Calculated properties

When SnMo2S5Se (No. 8) (-3% biaxial strain in the (001) plane, other dimensions held) is calculated with r2SCAN+rVV10, the lowest optical phonon frequency at Γ (imaginary shown as negative) is 81.75 cm-1.
When BiScO4 (No. 65) is calculated with HSE06 + SOC, the conductivity-to-relaxation-time ratio (undoped, a direction, 900 K) is 0.00010 ×10¹⁸ per Ω m s, the relaxation-time-normalized electrical conductivity of the undoped crystal parallel to the b axis at 900 K is 5.9e-05 ×10¹⁸ per Ω m s and the σcc/τ at zero doping and T = 900 K is 7.7e-05 ×10¹⁸ per Ω m s.
We ran r2SCAN + SOC on C19H20O (No. 36) and found that its VB spin splitting is 0.00 meV and its magnitude of the conduction-band spin splitting is 0.00 meV.
We ran r²SCAN on Mo3P (I-42m) and found that its nearest-neighbour bond length d(Mo–P) is 2.44 Å.
When the Al 2p XPS peak of magnetoplumbite-type SrAl12O19 (reference: aluminium, in space group 225) is calculated with r²SCAN, the VBM-referenced binding energy (BE) is 72.48 eV, the binding energy shift ΔEB is -0.22 eV, the initial-state shift is -2.73 eV and the final-state relaxation component of ΔBE is 2.51 eV.
We ran r²SCAN on Sc2AuSi2 (C2/m) and found that its average Bader volume of Sc is 11.7 Å3, its average Bader volume of Au is 24.3 Å3 and its average Bader volume of Si is 20.7 Å3.
We ran r2SCAN+rVV10 with HSE06 band edges on P63/mmc AgAlO2(10-10) on I-42d CuInS2(101) and found that its VBO (AgAlO2 − CuInS2) is -1.53 eV and its CBO (AgAlO2 − CuInS2) is 0.162 eV.
When MnSnSb2O8 (No. 65) is calculated with LDA (remark: not the ground state), the magnetic moment per atom is 0.40 μB per atom.
When 2H-MoS2 (P63/mmc) is calculated with r2SCAN+rVV10, the shear modulus G is 40 GPa and the Young's modulus is 97 GPa. Experiment gives it a Young's modulus of 330 GPa (suspended thin sheets, average).
We ran LDA on an Au atom occupying a Pt lattice site in PtGaGe (No. 216) (1 in 8) and found that its density of states within about 0.4 eV of the Fermi energy is 0.295 states/eV per atom.
When TaFe9Al2 (No. 123) is calculated with r2SCAN + SOC, the orbital moment μL of Ta for spins parallel to the a axis is -0.052 μB.
When Ca2Ga2O5 (No. 46) is calculated with HSE06, the computed smallest direct gap is 4.03 eV, the density is 4.57 g/cm^3 and the ΔE vs. competing phases is 24 meV per atom.
When a Tm atom occupying a Mg lattice site in MgF2 (No. 60) (in the growth that favours it most) is calculated with r2SCAN with HSE06 band edges (remark: further charges may be stable), the defect formation enthalpy with the Fermi energy at midgap is -1.45 eV.
When non-crystalline La2O3–HfO2–Al2O3 (27.6 mol% La2O3, 50.7 mol% HfO2, 21.6 mol% Al2O3) is calculated with r2SCAN+rVV10 (remark: a learned potential made the glass; this method failed its lab check; its conductivities tend to be low), the vibrational thermal conductivity at 600 K in the Allen–Feldman model is 0.866 W/(m K).
We ran r2SCAN+rVV10 on non-crystalline SiO2–P2O5–Y2O3 (67.5 mol% SiO2, 17.2 mol% P2O5, 15.2 mol% Y2O3) (remark: a learned potential made the glass) and found that its density is 2.98 g/cm^3.
When Y20Ge12C (P2/m) is calculated with r²SCAN, the nearest-neighbour bond length d(Y–C) is 2.46 Å and the nearest-neighbour bond length d(Y–Ge) is 2.92 Å.
When Ni4Cu14Be16TlBi (No. 99) is calculated with PBEsol, the average volume per atom is 10.6 A^3/atom.
When Ta12CrAl5C6 (No. 189) (j: 0.84, double counting: fixed, bands: r2scan, kelvin: 600) is calculated with r2SCAN+DMFT at 600 K with J = 0.84 eV and a fixed double counting, paramagnetic, the energy gap from paramagnetic DMFT is 0.0 eV, the largest long-time local moment (z component, paramagnetic DMFT) is 1.57 μB and the largest equal-time local moment ⟨m_z²⟩^(1/2) from dynamical mean-field theory (DMFT) is 2.63 μB.
When Co7Pd (P-6m2) is calculated with r2SCAN + SOC, the spin magnetisation is 1.69 T.
When In7AlP8 (F-43m) is calculated with r²SCAN (remark: signs depend on the cell's orientation), the second-harmonic generation coefficient d14 is -54.8 pm/V.
When NiFe2AlTe2 (P63/mmc) is calculated with r²SCAN, the shear modulus G is 19 GPa and the Young's modulus is 48 GPa.
We ran MPB, on r2SCAN with the gap of HSE06 on Be2Si3CN4 (No. 119) and found that its shortest wavelength with anomalous dispersion in a waveguide is 488 nm.
When CaIn2Sb (I-4m2) is calculated with r2SCAN+rVV10, the Fermi-level DOS projected onto Ca 3d orbitals (per eV per Ca atom) is 0.32, the Fermi-level DOS projected onto In 5s orbitals (per eV per In atom) is 0.098, the Fermi-level DOS projected onto In 5p orbitals (per eV per In atom) is 0.21, the Fermi-level DOS projected onto Sb 5s orbitals (per eV per Sb atom) is 0.025 and the Fermi-level DOS projected onto Sb 5p orbitals (per eV per Sb atom) is 0.46.
We ran r²SCAN on CrCo3As4 (No. 6) and found that its Fermi-level density of states is 0.38 per eV per atom.
We ran rVV10 on BiSeBr (No. 186) (remark: without LO-TO splitting) and found that its highest phonon wavenumber at q = 0 (without LO–TO splitting) is 180 cm-1. When BiSeBr (Pnma) is measured, the highest zone-centre phonon is 180 cm⁻¹ (film, Raman).
We ran HSE06 with r2SCAN's spin-orbit shift on 1L-GaGeTe/1L-ZrNCl and found that its computed band gap Eg of ZrNCl is 2.88 eV and its computed band gap Eg of GaGeTe is 1.58 eV.
We ran r2SCAN+U on MgMnP4O12 (C2/c) (at 600 K) and found that its lattice thermal conductivity (κl) along [100] is 1.1 W/(m K), its κL,b is 1.4 W/(m K) and its lattice thermal conductivity along [001] is 1.2 W/(m K).
When CaPtAs2O8 (No. 12) (+1% biaxial strain in the (001) plane) is calculated with r²SCAN (remark: without LO-TO splitting), the highest phonon wavenumber at q = 0 (without LO–TO splitting) is 942 cm-1.
We ran r²SCAN on the (010) double perovskite Ca2AlTaO6 surface (outermost layer 2 O, subsurface Ca, from the bulk band edges) and found that its CBM depth below vacuum is 2.41 eV.
When non-crystalline In2O3-MgO (molar ratio 81.8:18.2) is calculated with r2SCAN+rVV10 (remark: a learned potential made the glass; this method failed its lab check; its conductivities tend to be low), the thermal conductivity at 300 K from Allen-Feldman theory is 0.777 W/(m K) and the thermal diffusivity α at 300 K is 0.314 mm²/s.
We ran r²SCAN on Ga2MoO4(SeO3)2 (No. 62) and found that its average Bader volume of Ga is 7.0 Å3, its average Bader volume of Mo is 10.0 Å3, its average Bader volume of Se is 15.2 Å3 and its average Bader volume of O is 14.3 Å3.
When Bi6O7Cl3F (Pnma) is calculated with r²SCAN, the computed Eg^dir (with SOC) is 2.89 eV.